Computed values

GGA-PBEsol gives L21 ScCu2Al a lowest zone-centre optic mode frequency (negative when imaginary) of 116.9 cm-1, an average linear CTE at 300 K of 13.79 ppm/K, a Grüneisen parameter at 300 K of 1.814, an isobaric heat capacity at 300 K of 95.72 J/(mol K) and an entropy S at T = 298.15 K of 126.88 J/(mol K).
PET-OMAD-S (machine-learned potential) predicts that tetragonal CdZn2SSe2 [I-4m2, tetragonal] has a lowest zone-centre optic mode frequency (negative when imaginary) of 48.48 cm-1, an average linear CTE at 300 K of 6.117 ppm/K, a Grüneisen parameter at 300 K of 0.674, an isobaric heat capacity at 300 K of 141.48 J/(mol K) and an entropy S at T = 298.15 K of 218.16 J/(mol K).
PET-OMAD-S (machine-learned potential) predicts that CuAu-ordered In0.5Ga0.5P [P-4m2, tetragonal] has a lowest zone-centre optic mode frequency (negative when imaginary) of 71.38 cm-1, an average linear CTE at 300 K of 4.542 ppm/K, a Grüneisen parameter at 300 K of 0.588, an isobaric heat capacity at 300 K of 44.86 J/(mol K) and an entropy S at T = 298.15 K of 60.56 J/(mol K).
PET-OMAD-S (machine-learned potential) predicts that ThCr2Si2-type ScCo2Si2 has a lowest zone-centre optic mode frequency (negative when imaginary) of 196.7 cm-1, an average linear CTE at 300 K of 8.419 ppm/K, a Grüneisen parameter at 300 K of 1.543, an isobaric heat capacity at 300 K of 106.95 J/(mol K) and an entropy S at T = 298.15 K of 109.25 J/(mol K).
PET-OMAD-S (machine-learned potential) gives AlB2-type scandium diboride (ScB2) (pressure: 5 GPa) a lowest zone-centre optic mode frequency (negative when imaginary) of 428.9 cm-1, an average linear CTE at 300 K of 6.167 ppm/K, a CTE perpendicular to c at 300 K of 3.178 ppm/K, a c-axis coefficient of thermal expansion (CTE) at 300 K of 12.15 ppm/K, a Grüneisen parameter at 300 K of 1.246 and an isobaric heat capacity at 300 K of 48.39 J/(mol K). In the lab, ScB2 (AlB2 type, P6/mmm) at ambient pressure shows a linear thermal expansion coefficient of 7.6 10⁻⁶/K (along c, 293 to 873 K, X-ray diffraction). In the lab, ScB2 (P6/mmm) at ambient pressure shows a linear thermal expansion coefficient of 7.1 10⁻⁶/K (293 to 873 K, average over directions).
PET-OMAD-S (machine-learned potential) predicts that L12 AgPt3 [Pm-3m] has a lowest zone-centre optic mode frequency (negative when imaginary) of 122.8 cm-1, an average linear CTE at 300 K of 9.169 ppm/K, a Grüneisen parameter at 300 K of 2.300, an isobaric heat capacity at 300 K of 98.16 J/(mol K) and an entropy S at T = 298.15 K of 155.20 J/(mol K).
GGA-PBEsol predicts that B20 cobalt monosilicide (CoSi) (pressure: 3 GPa) has a lowest zone-centre optic mode frequency (negative when imaginary) of 210.2 cm-1, an average linear CTE at 300 K of 7.713 ppm/K, a Grüneisen parameter at 300 K of 1.783, an isobaric heat capacity at 300 K of 42.32 J/(mol K) and an entropy S at T = 298.15 K of 39.24 J/(mol K). In the lab, CoSi (P213) at ambient pressure shows a linear thermal expansion coefficient of 11.1 10⁻⁶/K (293 to 1073 K), a heat capacity of 44.335 J/(mol K) (298.15 K) and a standard entropy of 10.2 cal/(mol K) (298 K).
GGA-PBEsol gives NbAs [I41md] a lowest zone-centre optic mode frequency (negative when imaginary) of 150.3 cm-1, an average linear CTE at 300 K of 6.215 ppm/K, a Grüneisen parameter at 300 K of 1.487, an isobaric heat capacity at 300 K of 45.94 J/(mol K) and an entropy S at T = 298.15 K of 53.62 J/(mol K). Experimentally, it has a heat capacity of 46.08 J/(mol K) (Weyl semimetal phase, single crystal, 300 K, thermal relaxation calorimetry).
GGA-PBEsol gives alpha-germanium telluride (GeTe) a lowest zone-centre optic mode frequency (negative when imaginary) of 70.13 cm-1, an average linear CTE at 300 K of 13.24 ppm/K, a CTE perpendicular to c at 300 K of 16.98 ppm/K, a Grüneisen parameter at 300 K of 1.107, an isobaric heat capacity at 300 K of 49.42 J/(mol K) and an entropy S at T = 298.15 K of 89.04 J/(mol K). When GeTe (R3m) is measured, the linear thermal expansion coefficient is 23 10⁻⁶/K (298 K), the heat capacity is 52 J/(mol K) and the standard entropy is 88.9 J/(mol K) (trigonal, 298 K).
GGA-PBEsol gives tetragonal NaAlSi [P4/nmm, tetragonal] a lowest zone-centre optic mode frequency (negative when imaginary) of 107.8 cm-1, an average linear CTE at 300 K of 19.33 ppm/K, a CTE perpendicular to c at 300 K of 16.90 ppm/K, a c-axis coefficient of thermal expansion (CTE) at 300 K of 24.21 ppm/K, a Grüneisen parameter at 300 K of 1.319 and an isobaric heat capacity at 300 K of 69.84 J/(mol K).
GGA-PBEsol predicts that cubic Li2AuGe [F-43m, cubic] has a lowest zone-centre optic mode frequency (negative when imaginary) of 128.3 cm-1, an average linear CTE at 300 K of 21.62 ppm/K, a Grüneisen parameter at 300 K of 1.818, an isobaric heat capacity at 300 K of 92.92 J/(mol K) and an entropy S at T = 298.15 K of 125.00 J/(mol K).
PET-OMAD-S (machine-learned potential) gives rhombohedral AlBAs2 [R3m, rhombohedral] a lowest zone-centre optic mode frequency (negative when imaginary) of 82.13 cm-1, an average linear CTE at 300 K of 4.909 ppm/K, a CTE perpendicular to c at 300 K of 9.231 ppm/K, a c-axis coefficient of thermal expansion (CTE) at 300 K of -3.736 ppm/K, a Grüneisen parameter at 300 K of 0.660 and an isobaric heat capacity at 300 K of 82.28 J/(mol K).
PET-OMAD-S (machine-learned potential) gives wurtzite cadmium selenide (CdSe) [P63mc, hexagonal] a lowest zone-centre optic mode frequency (negative when imaginary) of 31.75 cm-1, an average linear CTE at 300 K of 4.075 ppm/K, a CTE perpendicular to c at 300 K of 3.270 ppm/K, a c-axis coefficient of thermal expansion (CTE) at 300 K of 5.686 ppm/K, a Grüneisen parameter at 300 K of 0.440 and an isobaric heat capacity at 300 K of 48.24 J/(mol K). When it is measured, the linear thermal expansion coefficient is 3.8 10⁻⁶/K (300 K), the linear thermal expansion coefficient is 4.4 10⁻⁶/K (wurtzite, in the basal plane, 300 K), the linear thermal expansion coefficient is 2.9 10⁻⁶/K (hexagonal, along c) and the heat capacity is 11.855 cal/(mol K) (298 K).
PET-OMAD-S (machine-learned potential) predicts that AlB2-type yttrium diboride (YB2) [P6/mmm, hexagonal] has a lowest zone-centre optic mode frequency (negative when imaginary) of 349.3 cm-1, an average linear CTE at 300 K of 7.388 ppm/K, a CTE perpendicular to c at 300 K of 7.933 ppm/K, a c-axis coefficient of thermal expansion (CTE) at 300 K of 6.296 ppm/K, a Grüneisen parameter at 300 K of 1.347 and an isobaric heat capacity at 300 K of 54.57 J/(mol K). Measurements on YB2 (P6/mmm) find a linear thermal expansion coefficient of 9.4 10⁻⁶/K (AlB2 type, along a, 293 to 873 K), a linear thermal expansion coefficient of 9.4 10⁻⁶/K (in the basal plane, 300 to 900 K) and a linear thermal expansion coefficient of 8.5 10⁻⁶/K (along c, 300 to 900 K).
PET-OMAD-S (machine-learned potential) gives beta-Mg3As2 [P-3m1] a lowest zone-centre optic mode frequency (negative when imaginary) of 109.2 cm-1, an average linear CTE at 300 K of 17.74 ppm/K, a CTE perpendicular to c at 300 K of 16.95 ppm/K, a c-axis coefficient of thermal expansion (CTE) at 300 K of 19.33 ppm/K, a Grüneisen parameter at 300 K of 1.562 and an isobaric heat capacity at 300 K of 118.85 J/(mol K).
PET-OMAD-S (machine-learned potential) predicts that C15 Laves phase BaPt2 has a lowest zone-centre optic mode frequency (negative when imaginary) of 82.91 cm-1, an average linear CTE at 300 K of 12.09 ppm/K, a Grüneisen parameter at 300 K of 2.093, an isobaric heat capacity at 300 K of 75.00 J/(mol K) and an entropy S at T = 298.15 K of 134.82 J/(mol K).
GGA-PBEsol gives L12 AuCu3 [Pm-3m] a lowest zone-centre optic mode frequency (negative when imaginary) of 125.6 cm-1, an average linear CTE at 300 K of 13.53 ppm/K, a Grüneisen parameter at 300 K of 2.279, an isobaric heat capacity at 300 K of 98.48 J/(mol K) and an entropy S at T = 298.15 K of 141.92 J/(mol K). When it is measured, the linear thermal expansion coefficient is 15.9 10⁻⁶/K (Cu3Au I, ordered, 293 K), the heat capacity is 24.5 J/(mol K) for Cu0.75Au0.25 (298.15 K, isothermal calorimetry) and the standard entropy is 37.15 J/(mol K) for Cu0.75Au0.25 (S(298.15 K) - S(0) from isothermal calorimetry).
GGA-PBE gives palladinite (palladium oxide) (PdO) a lowest zone-centre optic mode frequency (negative when imaginary) of 150.3 cm-1, an average linear CTE at 300 K of 6.610 ppm/K, a CTE perpendicular to c at 300 K of 6.116 ppm/K, a c-axis coefficient of thermal expansion (CTE) at 300 K of 7.598 ppm/K, a Grüneisen parameter at 300 K of 1.177 and an isobaric heat capacity at 300 K of 39.66 J/(mol K). When it is measured, the linear thermal expansion coefficient is 6.7 10⁻⁶/K (tetragonal, along a, 293 to 1023 K), the linear thermal expansion coefficient is 7.7 10⁻⁶/K (tetragonal, along c, 293 to 1023 K) and the heat capacity is 31.4 J/(mol K) (298 K).
PET-OMAD-S (machine-learned potential) gives cubic Ru2P (diruthenium phosphide) [Fm-3m, cubic] a lowest zone-centre optic mode frequency (negative when imaginary) of 191.4 cm-1, an average linear CTE at 300 K of 7.422 ppm/K, a Grüneisen parameter at 300 K of 1.887, an isobaric heat capacity at 300 K of 67.53 J/(mol K) and an entropy S at T = 298.15 K of 80.31 J/(mol K).
GGA-PBEsol predicts that alpha-aluminum fluoride (AlF3) has a lowest zone-centre optic mode frequency (negative when imaginary) of 97.58 cm-1, an average linear CTE at 300 K of 20.41 ppm/K, a CTE perpendicular to c at 300 K of 29.35 ppm/K, a c-axis coefficient of thermal expansion (CTE) at 300 K of 2.533 ppm/K, a Grüneisen parameter at 300 K of 0.713 and an isobaric heat capacity at 300 K of 75.92 J/(mol K). Experiment gives AlF3 (R-3c) a heat capacity of 75.1 J/(mol K) (298 K).
GGA-PBE gives antifluorite rubidium sulfide (Rb2S) a lowest zone-centre optic mode frequency (negative when imaginary) of 78.98 cm-1, an average linear CTE at 300 K of 31.05 ppm/K, a Grüneisen parameter at 300 K of 1.443, an isobaric heat capacity at 300 K of 76.35 J/(mol K) and an entropy S at T = 298.15 K of 145.29 J/(mol K). Experimentally, it has a standard entropy of 134 J/(mol K) (cubic, 298 K).
PET-OMAD-S (machine-learned potential) gives orthorhombic OsS2 (osmium disulfide) [Pnnm, orthorhombic] a lowest zone-centre optic mode frequency (negative when imaginary) of 130.3 cm-1, an average linear CTE at 300 K of 6.300 ppm/K, a Grüneisen parameter at 300 K of 1.385, an isobaric heat capacity at 300 K of 63.63 J/(mol K) and an entropy S at T = 298.15 K of 64.59 J/(mol K). Experimentally, OsS2 (Pa-3) has a standard entropy of 13 cal/(mol K) (298 K). Experimentally, OsS2 (cubic, Pa-3) has a heat capacity of 62.18 J/(mol K) (298 K).
GGA-PBEsol gives tetragonal KCu2Se2 [I4/mmm, tetragonal] a lowest zone-centre optic mode frequency (negative when imaginary) of 88.20 cm-1, an average linear CTE at 300 K of 24.62 ppm/K, a Grüneisen parameter at 300 K of 1.423, an isobaric heat capacity at 300 K of 126.15 J/(mol K) and an entropy S at T = 298.15 K of 205.30 J/(mol K).
GGA-PBEsol gives AlBNP [R3m] a lowest zone-centre optic mode frequency (negative when imaginary) of 195.0 cm-1, an average linear CTE at 300 K of 3.139 ppm/K, a CTE perpendicular to c at 300 K of 3.424 ppm/K, a c-axis coefficient of thermal expansion (CTE) at 300 K of 2.570 ppm/K, a Grüneisen parameter at 300 K of 0.717 and an isobaric heat capacity at 300 K of 62.20 J/(mol K).